Computed values

With rev-vdW-DF2, we obtain for Mo4SSeTe6 (space group P3m1) ((0001)-plane biaxial strain: -0.8%) a computed smallest valence-to-conduction band gap at the same k-point of 0.457 eV.
With GW (G0W0@PBE), we obtain for zinc blende CdS (space group F-43m) (external pressure of 4 GPa) a computed smallest valence-to-conduction band gap at the same k-point of 2.093 eV. As measured, CdS (sphalerite, F-43m) at ambient pressure has a band gap of 2.42 eV (298 K).
With HSE06@PBE, we obtain for a 2D sheet of Bi2S3 a computed smallest valence-to-conduction band gap at the same k-point of 2.017 eV.
Calculations on Cu3Se4V (space group P-43m) with PBE yield a computed smallest valence-to-conduction band gap at the same k-point of 1.150 eV.
With LDA, we obtain for anatase O2Ti (space group I41/amd) (+1.5% [110]/[001] shear strain) a computed smallest valence-to-conduction band gap at the same k-point of 2.376 eV. As measured, unstrained O2Ti (anatase, I41/amd) has a smallest direct gap of 3.5 eV.
With GW (G0W0@PBE), we obtain for BN (space group P-6m2) ((0001)-plane biaxial strain: -0.8%) a computed smallest valence-to-conduction band gap at the same k-point of 6.191 eV. In experiments on BN (hexagonal (layered), P63/mmc), the smallest direct gap is 6.42 eV (film, 300 K, photocurrent excitation spectroscopy).
With PBEsol, we obtain for β-GaHO2 (space group Pmn21) a computed smallest valence-to-conduction band gap at the same k-point of 3.404 eV. As measured, GaHO2 (α, orthorhombic, Pnma) has an optical gap of 5.27 eV (direct allowed, sol-gel film on quartz annealed at 300 C, UV-VIS absorption).
With GW (G0W0@PBE), we obtain for rock salt CaS a computed smallest valence-to-conduction band gap at the same k-point of 4.976 eV. In experiments on it, the smallest direct gap is 5.34 eV (NaCl structure, 2 K, at X).
With LDA, we obtain for rock-salt InN (space group Fm-3m) (remark: doubtful: the gap is so narrow that the bands may be crossed or inverted) a computed smallest valence-to-conduction band gap at the same k-point of 0.917 eV. When InN (P63mc) is measured, the band gap is 0.7 eV (300 K, direct).
With HSE06@PBE, we obtain for F3NaZn (space group Pnma) ((001)-plane biaxial strain: -3%) a computed smallest valence-to-conduction band gap at the same k-point of 6.484 eV.
With GW (G0W0@PBEsol), we obtain for wurtzite CSi ((11-20)-plane biaxial strain: -0.8%) a computed smallest valence-to-conduction band gap at the same k-point of 4.939 eV. When unstrained CSi (cubic, F-43m) is measured, the smallest direct gap is 6.0 eV (300 K).
With GW (G0W0@PBE), we obtain for As2CaZn2 (space group P-3m1) a computed smallest valence-to-conduction band gap at the same k-point of 1.083 eV.
Calculations on Hf2LaNaO6 (space group Pmm2) with PBE yield a computed smallest valence-to-conduction band gap at the same k-point of 4.053 eV.
Calculations on cubic BAs (space group F-43m) (at 2.5 GPa) with GW (G0W0@PBEsol) yield a computed smallest valence-to-conduction band gap at the same k-point of 4.139 eV. Experimentally, BAs (F-43m) at ambient pressure has a smallest direct gap of 4.12 eV (298 K, ellipsometry).
With PBEsol, we obtain for Al3As2P (space group P3m1) ((10-10)-plane biaxial strain: -2%) a computed smallest valence-to-conduction band gap at the same k-point of 2.014 eV.
Calculations on GeN4Si2 (space group Cc) ((010)-plane biaxial strain: -0.5%) with rVV10 yield a computed smallest valence-to-conduction band gap at the same k-point of 3.191 eV.
With PBE0, we obtain for CLi (space group Immm) a computed smallest valence-to-conduction band gap at the same k-point of 5.313 eV.
Calculations on CoCuOSe (space group R3m) (cell parameters taken from PdCoOSe) with r2SCAN yield a computed smallest valence-to-conduction band gap at the same k-point of 0.970 eV.
With HSE06@PBE, we obtain for GeO4Sn (space group Pmn21) ((010)-plane biaxial strain: -1%) a computed smallest valence-to-conduction band gap at the same k-point of 2.481 eV.
Calculations on AsKMg (space group P4/nmm) ((100)-plane biaxial strain: +1.5%) with MS2 yield a computed smallest valence-to-conduction band gap at the same k-point of 1.501 eV.
Calculations on a sheet of MoW2S6 (space group Cm) (2 layers) with HSE06@PBE yield a computed smallest valence-to-conduction band gap at the same k-point of 1.789 eV.
With vdW-DF-cx, we obtain for a 2D sheet of 2H-MoTe2 (space group P63/mmc) (4 layers thick) a computed smallest valence-to-conduction band gap at the same k-point of 1.027 eV. Measurements on MoTe2 (P63/mmc) find a smallest direct gap of 1.06 eV (roughly, as the A exciton's energy, at an unstated temperature, by spectroscopic ellipsometry, on exfoliated multilayer flakes).
With HSE06@PBE, we obtain for MgO2Zn (space group P4/mmm) ((001)-plane biaxial strain: +2.4%) a computed smallest valence-to-conduction band gap at the same k-point of 4.291 eV. In the lab, MgO2Zn (alloy, P63mc) shows a band gap of 4.5 eV (film).
With HSE06@PBE, we obtain for AlInO5Zn2 (space group P63/mmc) ((0001)-plane biaxial strain: +1%) a computed smallest valence-to-conduction band gap at the same k-point of 3.460 eV.
With revPBE, we obtain for zinc blende BP (-1% uniaxial deformation along [111]) a computed smallest valence-to-conduction band gap at the same k-point of 3.290 eV. Experimentally, BP (F-43m) has a smallest direct gap of 4.25 eV (film, photo- and electroreflectance).
Calculations on AlAs3Ga2 (space group I-4m2) with rSCAN yield a computed smallest valence-to-conduction band gap at the same k-point of 1.394 eV.
With HSE06@PBE, we obtain for rock salt OSr ((111)-plane biaxial strain: -0.5%) a computed smallest valence-to-conduction band gap at the same k-point of 5.081 eV. Experiment gives unstrained OSr (NaCl structure, Fm-3m) a smallest direct gap of 5.79 eV (2 K, at X).
Calculations on InN2Sc (space group I-42d) with PBE0 yield a computed smallest valence-to-conduction band gap at the same k-point of 4.168 eV.
With HSE06@PBE, we obtain for Ca3AsCl3 (space group Pm-3m) (on the lattice of Ca3PCl3) a computed smallest valence-to-conduction band gap at the same k-point of 2.737 eV.
With PW91, we obtain for rock-salt SrS (space group Fm-3m) (+2.4% biaxial strain in the (001) plane) a computed smallest valence-to-conduction band gap at the same k-point of 2.955 eV. In the lab, unstrained SrS (NaCl type, Fm-3m) shows a smallest direct gap of 4.83 eV (single crystal, 2 K, direct gap at X point).
With HSE06@PBE, we obtain for MgO3Zn2 (space group I-4m2) a computed smallest valence-to-conduction band gap at the same k-point of 3.245 eV. In the lab, MgO3Zn2 (alloy, P63mc) shows a band gap of 3.99 eV (film, optical transmission).
Calculations on rutile O2Sn (space group P42/mnm) with r2SCAN yield a computed smallest valence-to-conduction band gap at the same k-point of 1.719 eV. Experimentally, it has a band gap of 3.5 eV (n-type electrode).